tetragonal Ca2Ni4Ga3Ge [P-4m2]; r2SCAN; electric field gradient (EFG) Vzz at calcium nuclei 0.62 ×10²¹ V/m²; (Vxx − Vyy)/Vzz at the Ca site 0.62; magnitude of the Ca quadrupole coupling constant 0.611 MHz; highest Ca NQR frequency 0.126 MHz; electric field gradient (EFG) Vzz at germanium nuclei -5.64 ×10²¹ V/m²; (Vxx − Vyy)/Vzz at the Ge site 0.00
hexagonal Sc5Ga3 [P6_3/mcm]; PET-OMat (a learned potential that was trained on PBE), at its own relaxed structure and not DFT's; V/N 21.1 Å³/atom
orthorhombic AgTa3O8 [Ibam]; r2SCAN; lattice vibrational free energy at 50 K 67 meV atom⁻¹; lattice vibrational free energy at 100 K 65 meV atom⁻¹; lattice vibrational free energy at 200 K 54 meV atom⁻¹; lattice vibrational free energy at 298 K 36 meV atom⁻¹; lattice vibrational free energy at 600 K -55 meV atom⁻¹; lattice vibrational free energy at 1000 K -231 meV atom⁻¹
tetragonal Sc5Bi4Te [I4/m]; r2SCAN+rVV10; plasma energy ħω_p 3.02 eV; Fermi-surface rms average of vF 5.67 ×10⁵ m/s; ρ0λ product 31.1 ×10⁻¹⁶ Ω m²; minimum plasma energy ħω_p 3.00 eV; Drude plasma energy (maximum over directions) 3.04 eV; ρ0λ along the best axis 30.0 ×10⁻¹⁶ Ω m²
amorphous B46H29C15N10 at 1.851 g/cm³; r2SCAN+rVV10 (remark: a learned potential made the glass; this method failed its lab check; its conductivities tend to be low); Allen-Feldman thermal conductivity at 600 K 1.39 W/(m·K)
brannerite CeTi2O6; r2SCAN+U; V/N 12.5 Å³/atom [observed: CeTi2O6 (C2/c): volume 12.28 Å³/atom (diffraction)]
cubic MgCu4Au [F-43m]; r2SCAN; Cu 3d orbital occupancy per atom 9.8; centre of gravity of the occupied Cu 3d states with respect to the Fermi energy -3.02 eV; Au 5d orbital occupancy per atom 9.8; centre of gravity of the occupied Au 5d states with respect to the Fermi energy -4.89 eV
YMgAg [P-62m]; r2SCAN; max. phonon frequency 259 1/cm; DOS-weighted average phonon frequency ωav 135 1/cm; Debye temperature ΘD based on the mean phonon frequency ⟨ω⟩ 259 K; widest gap in the phonon density of states 54 1/cm; zero-point vibrational energy 25.1 meV atom⁻¹; cv at 298 K 0.325 J/g·K
cubic SnS2 [Fd-3m], (111)-oriented surface, terminated by a half-occupied layer of Sn over 4 S, from the bulk band edges; HSE06; CBM depth below vacuum 4.67 eV [observed: SnS2 (P-3m1): surface electron affinity 4.16 eV (single crystal, 300 K, slight surface contamination, possible band bending, XPS and IPES)]
monoclinic Tl3La2NpSe6 [C2/m]; r2SCAN+rVV10; absolute local spin moment on Np including SOC 3.56 μ_B
hexagonal Sc5Pd9Si7 [P-6]; r2SCAN; bulk modulus K 150 GPa
orthorhombic La2Al4O9 [Pbam], (201)-oriented surface; r2SCAN; surface formation energy 1.17 J/m2
C12H18 [P-1]; r2SCAN and r2SCAN+rVV10; ε∞ 2.83; ε0 − ε∞ 0.09; n 1.68; birefringence Δn 0.253; normal-incidence reflectance below the band gap 0.065; αe 20.6 Å³ per formula unit
AgUVO6 [P21/c], N on O's site; the study of a defect (r2SCAN, against HSE06's band edges); defect formation energy E_f (EF at midgap, most favorable chemical potentials) 4.29 eV
tellurantimony (Sb2Te3); PBE; cell length a 4.333 Å; unit cell dimension c 31.762 Å [observed: a = 4.264 Å (rhombohedral layered (R-3m), hexagonal cell)]
orthorhombic CaCuBi [Pnma]; PBEsol; heat of formation -0.49 eV per atom
cubic Sr4Au [Pm-3m]; r2SCAN; elastic tensor component C11 37.0 GPa; elastic tensor component C12 10.5 GPa; elastic tensor component C44 9.4 GPa
Mn0.5Cr1.5B [I4/mcm], random alloy; r2SCAN; average magnitude of the local Mn spin moment (atomic spheres) 2.06 μ_B; average magnitude of the local Cr spin moment (atomic spheres) 0.56 μ_B
orthorhombic YRh3Si2 [Imma]; r2SCAN; ħΩ_p 2.7 eV; rms electron speed at EF 0.54 ×10⁶ m/s; sum of the spin-up and spin-down DOS at the Fermi energy 0.15 per eV per atom; electron–phonon coupling constant λ 0.16; transport electron-phonon coupling constant 0.16; phonon energy at which the cumulative transport electron-phonon coupling reaches half its total 14 meV
monoclinic RbCeSn2Cl8 [C2/m]; r2SCAN+U; E_hull 63 meV atom⁻¹; calculated density 2.97 g/cm^3
Sr3Ir [Cmcm]; r2SCAN+rVV10; DOS at EF with SOC 0.60 per eV per atom
triclinic Hg2P2O7·2H2O [P-1], C_O defect, site 2i at 0.16 0.76 0.02, in equilibrium with the phases into which the crystal would decompose; r2SCAN with HSE06 band edges; defect formation energy at mid-gap 7.43 eV
triclinic SmCuW2O8 [P-1]; r2SCAN; O 2p orbital occupancy per atom 4.8; occupied O 2p band center relative to the valence band maximum -4.83 eV
HgCd2SeS2 [Cmc21], N on S's site; HSE06; transition level ε(3+/2+) measured from the VBM 0.13 eV; transition level ε(3+/2+) measured down from the CBM 1.26 eV